Calculations on conduction-band electrons in RbLi2(NH2)3 (Cmcm) with r2SCAN+SOC yield a largest ratio of power factor to scattering time at 300 K of 2.9 ×10¹⁰ W/(m K² s), a largest ratio of power factor to scattering time at 600 K of 8.0 ×10¹⁰ W/(m K² s) and a largest ratio of power factor to scattering time at 900 K of 14 ×10¹⁰ W/(m K² s).

With r2SCAN+rVV10, we obtain for Y2SnAs (R-3m) an Y 4d projected DOS at the Fermi level (states/eV per Y atom) of 0.37, a Sn 5s projected DOS at the Fermi level (states/eV per Sn atom) of 0.006, a Sn 5p projected DOS at the Fermi level (states/eV per Sn atom) of 0.46, an As 4s projected DOS at the Fermi level (states/eV per As atom) of 0.003 and an As 4p projected DOS at the Fermi level (states/eV per As atom) of 0.031.

Calculations on OsGa2 (I4/mmm) with r2SCAN's bands fitted to HSE06's (with spin-orbit coupling) yield a band gap (+) or band overlap (−) of the band structure used, in HSE06 with SOC of 0.51 eV.

Calculations on Tl3CoCl5 (I4/mcm) with r2SCAN+U+rVV10 yield a highest spin moment in any atom-centred sphere of 2.57 Bohr magnetons.

In the lab, NbAs2 (C2/m) shows a volume of 18.01 Å³/atom (295 K, diffraction). With PBEsol, we obtain for NbAs2 (C2/m) (relaxed from C2) a volume of 17.7 Å³ per atom.

With HSE06, we obtain for ordered MoTe1.5Se0.5 (P-6m2) a calculated minimum direct energy gap of 0.52 eV and a calculated fundamental gap including spin–orbit effects of 0.38 eV.

With r2SCAN+SOC, we obtain for MgIn2GeO6 (R3) a r2SCAN band gap with spin-orbit coupling of 2.77 eV.

With r2SCAN, at 300 K with vibrations, we obtain for Sr4Dy2NiAl2O11 (C2/m) a r2SCAN volume at 300 K including vibrational effects of 12.67 Å³ per atom.